Simulation summary

Br3 Cs1 Li2 [P-4m2, tetragonal] | r²SCAN-L | volume 29 Å³ per atom
Hg2 S3 Zn1 [Cmc2_1, orthorhombic] | DFT-r2SCAN (remark: signs depend on the cell's orientation) | piezoelectric strain coefficient (d15) -17.8 pC/N | piezoelectric strain coefficient (d24) -16.8 pC/N | piezoelectric strain coefficient (d31) -4.7 pC/N | piezoelectric strain coefficient (d32) -5.5 pC/N | piezoelectric strain coefficient (d33) 9.1 pC/N
Cu2 La1 Ni3 [P6/mmm, hexagonal], +1.2% (0001) biaxial strain | HISS | calculated band gap 0.0 eV [expt.: unstrained Cu2 La1 Ni3 (Haucke compound, P6/mmm): band gap = 0 eV (a metal, no gap)]
BaSrHf3S8 [Cm] | DFT (LDA) | formation energy -2.0 eV per atom
Ag1 Au1 Ba1 Sb2 [I-4m2, tetragonal] | r²SCAN+rVV10 | plasma frequency 2.70 eV | rms Fermi velocity 5.61 ×10⁵ m/s | resistivity times mean free path 42.0 ×10⁻¹⁶ Ω m² | lowest plasma frequency 2.69 eV | highest plasma frequency 2.71 eV | resistivity times mean free path along best axis 40.0 ×10⁻¹⁶ Ω m²
Ni3Sn [Fm-3m] | DFT-r2SCAN | calculated band gap with spin-orbit coupling 0.00 eV [expt.: Ni3Sn (P63/mmc): band gap = 0 eV (a metal, no gap)]
Ca2 Hf1 O6 Ta1 [R3, rhombohedral] | MACE-MPA-0 (machine-learned potential) (remark: without LO-TO splitting) | highest zone-center phonon frequency 658 cm⁻¹
Ba2 In2 O5 [P4/mmm, tetragonal], holes | r²SCAN + spin-orbit coupling (remark: The undoped crystal's own electrons and holes change the coefficient by 10 μV/K or more up to 10¹⁸ per cm³ at 600 K and up to 10¹⁹ at 900 K, and the second set's often at heavier doping and lower temperature too. Those values, of which some even have their sign reversed, hang on the gap, and on giving electrons and holes the same relaxation time. r2SCAN usually makes a gap too narrow. HSE06 gives these bands a gap of 1.45 eV) | Seebeck coefficient at 900 K (doping 1e+18 per cm³) -31 μV/K | Seebeck coefficient at 900 K (doping 1e+19 per cm³) 505 μV/K | Seebeck coefficient at 900 K (doping 1e+20 per cm³) 349 μV/K | Seebeck coefficient at 900 K (doping 1e+21 per cm³) 176 μV/K
F6 Ga1 Ta1 [Fm-3m, cubic], electrons as charge carriers | HSE06 + spin-orbit coupling (remark: The electrons are so heavy that they may hop rather than move in bands, which the calculation assumes) | highest power factor over relaxation time (300 K) 7.2 ×10¹⁰ W/(m K² s) | highest power factor over relaxation time (600 K) 5.2 ×10¹⁰ W/(m K² s) | highest power factor over relaxation time (900 K) 3.8 ×10¹⁰ W/(m K² s)
monoclinic Ga2O3, Sn–O defect pair (Sn(Ga)–O(i)) | DFT-HSE06 | binding energy (positive if they attract) (Fermi level at the host's own trapped hole's level) -0.45 eV | binding energy (positive if they attract) (Fermi level at the conduction band's bottom) 1.23 eV | binding energy (positive if they attract) (between neutral defects) 1.28 eV
Al1 O2 P1 S2 [P1, triclinic] | EV93 | mean electronic relative permittivity 3.220 | long-wavelength refractive index (mean over directions) 1.794
As2 Ni1 Rb2(100) surface [Cmcm, orthorhombic], 10.2 Å thick layer | BEEF-vdW | calculated band gap 0.0 eV
wolframite-type NiMoO4 [P2/c], (010) surface, ending in 2 O over Ni, from the bulk band edges | r²SCAN+U | surface ionization energy 6.8 eV
Zn2Te3O8 [C2/c], F on O's site, site 8f at 0.2 0.39 0.19, in the growth that favours it most | r²SCAN with HSE06 band edges | formation energy with Fermi level in mid gap 0.53 eV
H2 La2 S1 Te1 [P-3m1, trigonal], uniaxial [1-100] strain of +3%, laterally clamped | DFT-HSE06 | calculated smallest direct gap 2.494 eV | hole mass (harmonic mean over directions) 0.675 m_e | energy relative to the unstrained cell 7.456 meV/atom | uniaxial stress, positive in tension 3.944 GPa
F6 Fe1 Fr2 Rb1 [Fm-3m, cubic] | DFT-HSE06 | sizes of the largest moments within atomic spheres (Fe) 4.13 μB
CaLa4Sn15 [P4/mmm] | DFT-r2SCAN | formation energy -0.5 eV per atom
La1 O12 Y7 [C2/c, monoclinic], at a temperature of 600 K | DFT-r2SCAN | lattice thermal conductivity (a) 4.1 W/(m K) | lattice thermal conductivity (b) 4.1 W/(m K) | lattice thermal conductivity (c) 4.1 W/(m K)
S2 Y3 Zn1 [Cmcm, orthorhombic], spin-orbit: if heavy | r²SCAN with the coupling to phonons | Sommerfeld coefficient γ in r2SCAN, with any correction for spin-orbit coupling 11.16 mJ/(mol K²)
Al1 Mg3 Pt4 [P4/mmm, tetragonal] | DFT-r2SCAN | resistivity times mean free path along worst axis 14.8 ×10⁻¹⁶ Ω m²
Br3 C2 Ce4 I2 [C2/m, monoclinic] | r²SCAN+rVV10 | formation energy -1.5 eV per atom
Ag2 Se1 Si1 Te2 [Cmc2_1, orthorhombic], holes | HSE06 + spin-orbit coupling | highest power factor over relaxation time (with a coefficient of at least 100 microvolt per K, 600 K) 16 ×10¹⁰ W/(m K² s)
Cr2 Mn1 S4 [C2/m, monoclinic] | DFT-r2SCAN | thermal expansion at 300 K (a) 10.8 ppm/K | thermal expansion at 300 K (b) 9.7 ppm/K | thermal expansion at 300 K (c) 8.5 ppm/K
Ti4TaNb2 [P-1] | DFT-r2SCAN | interband ε2 (0.5 eV) 142 | interband ε2 (0.75 eV) 79 | interband ε2 (1 eV) 50 | interband ε2 (1.25 eV) 34 | interband ε2 (1.5 eV) 23 | interband ε2 (2 eV) 17
Au1 Rh1 Ta1 Zn1 [P4mm, tetragonal] | DFT-r2SCAN | field gradient Vzz (Zn) 0.80 ×10²¹ V/m² | field gradient's asymmetry (Zn) 0.00 | quadrupole coupling size (Zn) 2.36 MHz | highest NQR line (Zn) 0.708 MHz
Ca1 F6 Pd2 [C2/c, monoclinic] | DFT-r2SCAN | mean electron effective mass 3.80 electron masses
Zn2SiO4-II, pH: 7 | a Pourbaix diagram (r²SCAN, with tabulated energies of ions and oxides) | driving force to decompose in water at pH 7 and 1.23 V 0.05 eV per atom | share of its atoms other than O and H that dissolve or leave as gas at pH 7 and 1.23 V 100 % | volume of the solids with oxygen that it turns into at pH 7 and 1.23 V, over its own 0.0
Se3 Te3(11-1) surface [Cm, monoclinic] | r²SCAN+rVV10 | surface energy 0.1 J/m²
Be1 Hg1 Se2 [I-42d, tetragonal], Se vacancy, at the chemical potential limit most favorable to the defect | r²SCAN with HSE06 band edges | formation energy with Fermi level at valence band top (charge +2) -0.06 eV | formation energy with Fermi level at valence band top (charge 0) 1.39 eV | formation energy with Fermi level at valence band top (charge -1) 3.30 eV | formation energy with Fermi level at valence band top (charge -2) 4.96 eV
N6 Re2 W1 Zr1 [Ama2, orthorhombic], temperature: 300 | Boltzmann equation in PET-MAD, on a structure that the potential relaxed and DFT didn't | mean lattice thermal conductivity at 300 K by the Boltzmann equation in a learned potential 35.54 W/(m K) | lattice thermal conductivity in its best direction at 300 K by the Boltzmann equation in a learned potential 46.00 W/(m K) | lattice thermal conductivity in its worst direction at 300 K by the Boltzmann equation in a learned potential 17.28 W/(m K) | ratio of the best direction's lattice thermal conductivity to the worst's at 300 K by the Boltzmann equation in a learned potential 2.66 | mean lattice thermal conductivity with one isotope of each element at 300 K by the Boltzmann equation in a learned potential 37.49 W/(m K) | mean width of the phonons, as a share of their frequency, at 300 K by the Boltzmann equation in a learned potential 0.31 %
K2Na(CO3)(HCO3)·2H2O [Pnma, orthorhombic] | r²SCAN+rVV10 | shear modulus 9.8 GPa | Young's modulus 26.0 GPa | Poisson ratio 0.33 | density 2.12 g/cm³ | hydrostatic bulk modulus 24.6 GPa | universal anisotropy index 1.0
Ag1 Fe2 O8 Sr3 [Pmm2, orthorhombic] | r²SCAN+U | states at the Fermi level 0.11 per eV per atom